Simulation summary

## LiMgBN2 (space group I-4m2)
vdW-DF3-opt2 results
total magnetic moment per atom: 0.0 Bohr magnetons per atom

## rhombohedral Al<sub>3</sub>V(OH)<sub>12</sub> (space group R-3)
DFT-HSE06 results
calculated smallest direct band-gap energy E<sub>g</sub>,dir: 3.66 eV

## rhombohedral ScInN<sub>2</sub> (space group R-3m)
MACE-MPA-0 (machine-learned potential) results
C<sub>44</sub>: 77.31 GPa
polycrystalline Poisson's ratio ν (Hill average): 0.252
longitudinal acoustic velocity (polycrystalline average): 6.650 km/s
isotropic aggregate V<sub>S</sub>: 3.828 km/s
Debye characteristic temperature from elastic data: 550.2 K

## hexagonal MoP (molybdenum monophosphide) (space group P-6m2), +1.5% biaxial strain parallel to (10-10)
DFT-r2SCAN results
density of states within about 0.2 eV of the Fermi energy: 0.373 states/eV per atom
average v<sub>F</sub>: 6.359 10⁵ m/s
direction-averaged ω<sub>p</sub>: 5.426 eV
ρ<sub>0λ</sub> averaged over transport directions: 11.64 10⁻¹⁶ Ω m²
E<sub>strained</sub> − E<sub>unstrained</sub>: 9.529 meV atom⁻¹
mean biaxial stress (tension positive): 6.936 GPa

## hexagonal Hf<sub>3</sub>MoN<sub>4</sub> (space group P-6m2)
DFT-r2SCAN results
C<sub>33</sub>: 541.9 GPa
C<sub>44</sub>: 82.48 GPa
polycrystalline Poisson's ratio ν (Hill average): 0.305
longitudinal acoustic velocity (polycrystalline average): 6.008 km/s
isotropic aggregate V<sub>S</sub>: 3.183 km/s
Debye characteristic temperature from elastic data: 473.5 K

## orthorhombic Rb<sub>2</sub>CoMn<sub>2</sub>S<sub>4</sub> (space group C222)
DFT-r2SCAN results
enthalpy of formation: -1.1 eV/atom

## orthorhombic ZrMnAl (space group Imma)
DFT-r2SCAN results
mass density: 5.51 g/cc
E<sub>coh</sub>: 4.59 eV/atom
density of states at the Fermi level: 0.68 per eV per atom

## monoclinic PbHfSe<sub>3</sub> (space group P2<sub>1</sub>/m)
r2SCAN+rVV10 results
mass density: 7.17 g/cc
energy above the convex hull of competing phases: 61 meV atom⁻¹
E<sub>coh</sub>: 4.71 eV/atom

## LiSi2BO6 (space group I-4)
DFT-r2SCAN results
enthalpy of formation: -2.8 eV/atom

## Al2AsSb (space group P-4m2), at 2 GPa
PBE0 results
calculated bandgap: 2.0 eV

## ThPtSi3 (space group I4mm)
DFT-PBEsol results
enthalpy of formation: -0.8 eV/atom

## tetragonal Pd<sub>3</sub>Sb (space group I4/mmm)
DFT-r2SCAN results
enthalpy of formation: -0.4 eV/atom

## rhombohedral SnSiO<sub>3</sub> (space group R-3)
DFT-PBEsol results
bulk elastic modulus: 49 GPa

## tetragonal LiCuO<sub>2</sub> (space group I4<sub>1</sub>/amd)
DFT-r2SCAN results
mass density: 4.65 g/cc
E<sub>coh</sub>: 4.03 eV/atom

## famatinite (Cu<sub>3</sub>SbS<sub>4</sub>)
r2SCAN+rVV10 results
enthalpy of formation: -0.3 eV/atom
measured: formation enthalpy -200 kJ/mol (298 K, EMF)

## tetragonal PtNiSi<sub>2</sub> (space group P4mm), platinum-site gold, doped with 25% gold
r2SCAN+rVV10 results
density of states within about 0.4 eV of the Fermi energy: 0.310 states/eV per atom

## hexagonal TaMo<sub>3</sub>N<sub>4</sub> (space group P-6m2)
DFT-PBEsol results
C<sub>33</sub>: 799.8 GPa
C<sub>44</sub>: 257.8 GPa
polycrystalline Poisson's ratio ν (Hill average): 0.234
longitudinal acoustic velocity (polycrystalline average): 8.005 km/s
isotropic aggregate V<sub>S</sub>: 4.717 km/s
Debye characteristic temperature from elastic data: 722.0 K

## Na2SrHgSb2 (space group Pmn21)
r2SCAN+rVV10 results
V/N: 29 Å3/atom

## orthorhombic NaSi<sub>2</sub>N<sub>3</sub> (space group Cmc2<sub>1</sub>)
DFT-HSE06 results
calculated smallest direct band-gap energy E<sub>g</sub>,dir: 5.83 eV

## Ge2S2SeTe(20-1) slab (space group C2, #5)
r2SCAN+rVV10 results
surface energy γ: 0.6 J m-2

## BiF4Na (space group P3, #143)
DFT-r2SCAN results
mass density: 6.50 g/cc
energy above the convex hull of competing phases: -24 meV atom⁻¹
E<sub>coh</sub>: 3.91 eV/atom

## rhombohedral KF<sub>3</sub> (space group R-3m)
DFT-HSE06 results
electronic dielectric constant: 1.95
wavenumber of the lowest optical phonon at the Γ point: 30 cm^-1
wavenumber of the highest vibrational mode at the Brillouin zone center with TO–LO splitting: 635 cm^-1

## tetragonal Ce<sub>12</sub>Ni<sub>2</sub>Sn<sub>3</sub> (space group I4/mmm)
DFT-r2SCAN results
maximum local moment m<sub>max</sub>: 1.18 Bohr magnetons
μ_0M_s: 0.43 T
Fermi-level spin polarization magnitude: 36 %
ferromagnetic stabilization energy relative to the lowest competing magnetic order: 30 meV per magnetic atom

## tetragonal TiHfCAs (space group P4/mmm)
SevenNet-0 (machine-learned potential) results
minimum optical phonon frequency ω<sub>min</sub> at the Γ point (imaginary modes negative): -215.6 cm^-1

## rhombohedral NaMgF<sub>3</sub> (sodium magnesium trifluoride) (space group R3c)
DFT-r2SCAN results
electronic dielectric constant: 1.89
wavenumber of the lowest optical phonon at the Γ point: 91 cm^-1
wavenumber of the highest vibrational mode at the Brillouin zone center with TO–LO splitting: 599 cm^-1
mean infrared-active phonon frequency: 144 cm^-1

## monoclinic KB<sub>2</sub>PO<sub>6</sub> (space group P2<sub>1</sub>)
DFT-r2SCAN results
mass density: 2.96 g/cc
energy above the convex hull of competing phases: 30 meV atom⁻¹
E<sub>coh</sub>: 5.85 eV/atom

## monoclinic BaPbSnO<sub>3</sub> (space group P2<sub>1</sub>/m)
r2SCAN, averaged at 300 K results
average hole effective mass: 0.31 m0

## hexagonal TiCoB (space group P-62m), compare: mixture
LDA against the same mixture results
formation energy with respect to competing phases (LDA): -82 meV atom⁻¹

## 2H-niobium(IV) sulfide
DFT-PBEsol results
mass density: 4.70 g/cc
density of states at the Fermi level: 0.88 per eV per atom
measured: density 4.41 g/cm³ (hexagonal)

## zinc blende cadmium(II) selenide (space group F-43m)
vdW-DF-C09 results
V/N: 29 Å3/atom
measured: CdSe (P63mc): volume 28.05 Å³/atom (diffraction)

## tetragonal Cu<sub>2</sub>IBr (space group P-4m2)
DFT-HSE06 results
calculated bandgap: 2.3 eV

## zinc blende cadmium(II) telluride, biaxially strained by -1.5% in the (110) plane, cell otherwise fixed
AM05+SOC results
hole effective mass m<sub>h</sub>* harmonically averaged over directions: 0.107 m0
E<sub>strained</sub> − E<sub>unstrained</sub>: 4.604 meV atom⁻¹
mean biaxial stress (tension positive): -1.409 GPa
measured: unstrained CdTe (F-43m): hole mass 0.72 mₑ (of the heavy hole)